DFT results

DFT-r2SCAN gives orthorhombic Pt-Cu-Zn compound Pt3CuZn4 (Cmcm, no. 63) (remark: doubtful) a ρ_calc of 13.60 g cm⁻³.

DFT-r2SCAN gives cubic Ru-Pd-Zn-Al compound RuPdZnAl (F-43m, no. 216) a perceptual lightness L* of 76, an a* value of -2, a CIELAB yellow-blue coordinate b* of 2 and a chroma C* of 3.

DFT-HSE06 gives monoclinic potassium rhenium oxide K4ReO4 (C2/m, no. 12) a calculated electronic band gap of 1.57 eV.

DFT-r2SCAN predicts that orthorhombic SrBiO2I (Cmcm, no. 63) has a one-dimensional rms displacement of Sr atoms at 0 K of 0.042 angstrom, a one-dimensional rms displacement of Bi atoms at 0 K of 0.032 angstrom, a one-dimensional rms displacement of O atoms at 0 K of 0.059 angstrom and a one-dimensional rms displacement of I atoms at 0 K of 0.046 angstrom.

PET-MAD-S 1.6 (machine-learned potential) gives hexagonal Pd-Au-Ga compound Pd3Au3Ga2 (P-62m, no. 189) a bulk modulus B of 132 GPa.

r2SCAN+SOC gives tetragonal Cd2SnGeAs4 (I-4, no. 82) (remark: The undoped crystal's own electrons and holes change the coefficient by 10 μV/K or more up to 10¹⁸ per cm³ at 300 K, up to 10¹⁹ at 600 K and up to 10²⁰ at 900 K, and the second set's often at heavier doping and lower temperature too. Those values, of which some even have their sign reversed, hang on the gap, and on giving electrons and holes the same relaxation time. r2SCAN usually makes a gap too narrow. HSE06 gives these bands a gap of 0.39 eV) an undoped conductivity σ along lattice vector a divided by scattering time τ at 300 K of 0.19 ×10¹⁸ per Ω m s, an undoped conductivity σ along lattice vector a divided by scattering time τ at 600 K of 0.70 ×10¹⁸ per Ω m s, an undoped conductivity σ along lattice vector a divided by scattering time τ at 900 K of 1.5 ×10¹⁸ per Ω m s, a relaxation-time-normalized electrical conductivity of the undoped crystal parallel to the c axis at 300 K of 0.29 ×10¹⁸ per Ω m s, a relaxation-time-normalized electrical conductivity of the undoped crystal parallel to the c axis at 600 K of 0.95 ×10¹⁸ per Ω m s and a relaxation-time-normalized electrical conductivity of the undoped crystal parallel to the c axis at 900 K of 1.9 ×10¹⁸ per Ω m s.

DFT-PBEsol predicts that monoclinic Ta-Nb-Ru-Pt compound Ta2NbRu6Pt3 (C2/m, no. 12) (P = 6 GPa) has a wavenumber of the lowest-lying optical phonon at the Brillouin zone centre (negative if imaginary) of 100.5 cm^-1.

phonons alone in PBEsol, at 300 K gives tetragonal rubidium oxide Rb5O (P4/mbm, no. 127) an electron MFP at 300 K of 23.8 nm.

DFT-r2SCAN predicts that K2NiF4-type strontium orthostannate (I4/mmm, no. 139) has a hole effective mass in the ab plane of 2.5 mₑ and an effective mass of holes in the c direction of 0.96 mₑ.

DFT-PBEsol predicts that tetragonal cesium potassium palladium carbide CsKPdC2 (P4_12_12, no. 92) has a G of 14 GPa and an elastic modulus (E) of 36 GPa.

r2SCAN+rVV10 gives La4BiTe7 (P-4m2) an ε′(633 nm) of 6.8 and an imaginary part of the dielectric function at 633 nm of 4.3.

DFT-r2SCAN predicts that tetragonal tantalum niobium oxide Ta9NbO25 (I-4, no. 82) has a Ta c-axis RMS displacement at 298 K of 0.059 angstrom, a Nb c-axis RMS displacement at 298 K of 0.097 angstrom, an rms thermal displacement of Nb atoms normal to the c axis at 298 K of 0.063 angstrom, an O c-axis RMS displacement at 298 K of 0.096 angstrom and an rms thermal displacement of O atoms normal to the c axis at 298 K of 0.090 angstrom.

DFT (LDA) predicts that a sheet of In2TeSe (remark: doubtful) has an E_vac − E_CBM of 4.62 eV.

r2SCAN+rVV10 gives Fd-3m LiZn(111) on top of Fddd TiSi2(010) a W_sep of 1.82 J/m^2, a smallest cross-interface atomic separation of 2.36 angstrom and a work function of LiZn minus that of TiSi2 of -1.41 eV.

DFT-r2SCAN gives tetragonal Co-Cu-Ga compound Co2CuGa3 (P4/mmm, no. 123) a Drude plasma energy ħΩ_p of 4.55 eV, a root-mean-square Fermi velocity of 5.61 ×10⁵ m/s, a ρλ of 13.6 ×10⁻¹⁶ Ω m², a minimum plasma frequency of 3.58 eV, a largest principal plasma frequency of 4.96 eV and a ρλ product along the best axis of 11.3 ×10⁻¹⁶ Ω m².

PBEsol+D3(BJ) gives rhombohedral magnesium metastannate (MgSnO3) (R32, no. 155) an effective mass of electrons of 0.24 mₑ.

DFT-r2SCAN gives hexagonal Ba-Au compound BaAu2 (P6/mmm, no. 191) a ΔH_f of -0.82 eV per atom.

DFT-r2SCAN gives orthorhombic yttrium silicide Y3Si2 (Immm, no. 71) an imaginary dielectric function ε_2 (interband only) at 3 eV of 12 and an imaginary dielectric function ε_2 (interband only) at 5 eV of 7.5.

r2SCAN+U+rVV10 gives rhombohedral ferric bromide (FeBr3) (R-3c, no. 167) a maximum local magnetic moment of 3.94 μB, a μ_0M_s of 0.00 T and an energy gain of the FM state over the most stable alternative spin configuration of -128 meV per magnetic atom. Experiment gives FeBr3 (R-3) an ordered moment of 4.9 μB (single crystal, for Fe, 4.8 K, single-crystal neutron diffraction).

DFT-r2SCAN predicts that hexagonal Ca7H12Cl2 (P-6, no. 174) (remark: signs depend on the cell's orientation) has a r22 of 0.10 pm/V and a r11 of -0.06 pm/V.

DFT-r2SCAN predicts that orthorhombic Zr-Ga compound ZrGa2 (Cmmm, no. 65) has an average volume of zirconium atoms by Bader partitioning of 15.3 Å^3 and an average volume of gallium atoms by Bader partitioning of 18.9 Å^3.

r2SCAN+rVV10 predicts that monoclinic rubidium potassium cerium selenide Rb3KCe2Se6 (C2/m, no. 12) has a calculated electronic band gap of 0.85 eV.

DFT-HSE06 predicts that lithium incorporated on the zinc sublattice in tetragonal cadmium zinc selenide CdZnSe2 (P-4m2, no. 115) has a charge-state transition level (0/-) referenced to the VBM of 0.08 eV and a charge-state transition level (0/-) under the CBM of 1.76 eV.

r2SCAN+rVV10 predicts that KTa2Te4 (C2/m) has a D(E_F) of 0.48 per eV per atom.